Simulation summary

- In2TiF6 in C2/m, +4.5% shear strain between [001] and [010]: hybrid DFT (HSE06) calculated VBM–CBM gap 2.2 eV
- InNaAs2O7 in C2/c, no. 15: DFT (r2SCAN) calculated VBM–CBM gap 3.4 eV
- Nb3K2Cl9 in C2/m, no. 12: hybrid DFT (HSE06) calculated VBM–CBM gap 1.5 eV
- CrTiHf2N4 in Imma, no. 74, Imma order with 46% unlike pairs: DFT-PBEsol calculated VBM–CBM gap 0.0 eV
- ordered Hf0.5Zr0.5S0.25Se1.75 in P3m1, no. 156, +3% biaxial strain in the (0001) plane: PBEsol0 calculated VBM–CBM gap 1.8 eV
- InAs in P4_2/mnm, no. 136: hybrid DFT (HSE06) calculated VBM–CBM gap 0.5 eV; vs experiment: InAs (F-43m): band gap = 0.36 eV
- CuPbAsS3 in Pmn2_1, no. 31: hybrid DFT (HSE06) calculated VBM–CBM gap 1.7 eV; vs experiment: band gap = 1.33 eV (295 K)
- AlMo2 in Cmcm, no. 63: hybrid DFT (HSE06) calculated VBM–CBM gap 0.0 eV
- Cs7O2Br3 in I4/mmm, no. 139: hybrid DFT (HSE06) calculated VBM–CBM gap 1.8 eV
- Bi2ZnMgBa in P3m1, no. 156: hybrid DFT (HSE06) calculated VBM–CBM gap 0.0 eV
- IrYB in Pbca, no. 61: DFT (r2SCAN) calculated VBM–CBM gap 0.0 eV
- Pd4SrAs6 in C2/c, no. 15: hybrid DFT (HSE06) calculated VBM–CBM gap 0.1 eV
- As2Se3 in C2/m, no. 12, -1.5% uniaxial strain along [010]: rVV10 calculated VBM–CBM gap 0.5 eV; vs experiment: unstrained As2Se3 (amorphous): optical gap = 1.8 eV (approximate)
- Sr2Cu2TeSF2 in P4mm: hybrid DFT (HSE06) calculated VBM–CBM gap 2.3 eV
- BaBiO3 in Pm-3m: DFT (r2SCAN) calculated VBM–CBM gap 0.0 eV
- Sn4FeZn3P16O48 in P2, no. 3: hybrid DFT (HSE06) calculated VBM–CBM gap 4.2 eV
- PuTbK2Te4 in P2/m, no. 10: r2SCAN+rVV10 (remark: 4f levels left out) calculated VBM–CBM gap 0.8 eV
- K3SbO3 in P213: hybrid DFT (HSE06) calculated VBM–CBM gap 4.4 eV
- MnLi2Br6 in R-3, no. 148: hybrid DFT (HSE06) calculated VBM–CBM gap 1.1 eV
- AgBaO2 in P4/mmm, no. 123: DFT (r2SCAN) calculated VBM–CBM gap 0.0 eV
- Ni2PdS4 in Fd-3m: hybrid DFT (HSE06) calculated VBM–CBM gap 0.0 eV
- SnWSr4O8 in P4/mmm, no. 123: DFT (LDA) calculated VBM–CBM gap 0.0 eV
- ordered In2.5Al0.5As0.5P3.5 in R3m, no. 160, -3% biaxial strain in the (0001) plane, other dimensions held: DFT-PBEsol calculated VBM–CBM gap 0.0 eV
- GaInCuAgTe4 in I-4, no. 82: hybrid DFT (HSE06) calculated VBM–CBM gap 1.1 eV
- KYbB4H16 in C2/c, no. 15: hybrid DFT (HSE06) calculated VBM–CBM gap 4.4 eV
- Pd2ZrBaSb2 in P-3m1, no. 164: hybrid DFT (HSE06) calculated VBM–CBM gap 0.0 eV
- β-WSi2, +1% biaxial strain in the (10-10) plane: B3PW91 calculated VBM–CBM gap 0.9 eV; vs experiment: WSi2 (hexagonal, P6222): band gap = 0.4 eV (film, resistivity vs temperature)
- BiIn2YSeS3 in Pm, no. 6: DFT (r2SCAN) (remark: doubtful: the cells may differ in a second way, such as a distortion that only some of them made, so their differences needn't come from the stated change) calculated VBM–CBM gap 1.0 eV
- zinc-blende AlP in F-43m, no. 216: r2SCANh calculated VBM–CBM gap 2.4 eV; vs experiment: band gap = 2.45 eV (300 K)
- RuLa2LiO6 in P2_1/c, no. 14, -2.4% biaxial strain in the (001) plane: hybrid DFT (HSE06) calculated VBM–CBM gap 2.2 eV
- AsCl5 in Pmmn: hybrid DFT (HSE06) calculated VBM–CBM gap 2.6 eV
- MgV2O5 in Cmcm, +2.4% uniaxial strain along [001], other dimensions held: hybrid DFT (HSE06) calculated VBM–CBM gap 3.4 eV